Computed values

Q: What does PBEsol+D4 give for KInO2 (space group R-3m)?
A: The atomic volume is 14.2 Å^3/atom.

Q: What does DFT (PBEsol) give for In4B2As5Sb (space group P3m1)?
A: The atomic volume is 24.1 Å^3/atom.

Task: estimate the r2SCAN+rVV10 result for KCdI2Br (space group P21/m).
Answer: atomic volume 36.7 Å^3/atom

Q: What does DFT (r2SCAN) give for PdPt14Al (space group Amm2)?
A: The atomic volume is 15.2 Å^3/atom.

Q: What does SCAN+rVV10 give for Ag7Cd (space group Fm-3m)?
A: The atomic volume is 17.1 Å^3/atom.

Task: estimate the DFT (r2SCAN) result for V2Mn3Ge3 (space group P63/mcm).
Answer: atomic volume 14.6 Å^3/atom

Q: What does SevenNet-0 (machine-learned potential) give for W3Pt (space group Pm-3n)?
A: The atomic volume is 16.0 Å^3/atom.

Q: What does DFT (r2SCAN) give for SrFe2AsN (space group Cmcm)?
A: The atomic volume is 15.6 Å^3/atom.

Task: estimate the DFT (r2SCAN) result for SrRh6SiBi3 (space group P-6m2).
Answer: atomic volume 18.5 Å^3/atom

Task: estimate the DFT (r2SCAN) result for TiTa3C (space group P4/nmm).
Answer: atomic volume 15.2 Å^3/atom

Task: estimate the DFT (r2SCAN) result for LaZrPd6 (space group P4/mmm).
Answer: atomic volume 17.2 Å^3/atom

Task: estimate the hybrid DFT (HSE06) result for LiGeSbTe3 (space group P3m1).
Answer: atomic volume 27.8 Å^3/atom

Task: estimate the DFT (r2SCAN) result for LaNi3Si (space group P4mm).
Answer: atomic volume 15.8 Å^3/atom

Experiment gives C3H6Cl9N7OP6 (P-1) a volume of 16.89 Å³/atom (120 K, diffraction).
Q: What does r2SCAN+rVV10 give for C3H6Cl9N7OP6 (space group P-1)?
A: The atomic volume is 16.4 Å^3/atom.

Q: What does rVV10 give for Fe2Ga2S5 (space group P-3m1) (-1.2% uniaxial strain parallel to [11-20]) (remark: not the ground state)?
A: The atomic volume is 19.2 Å^3/atom.

Q: What does DFT (r2SCAN) give for Pt2ThO6 (space group P-31m) (no spin)?
A: The atomic volume is 13.2 Å^3/atom.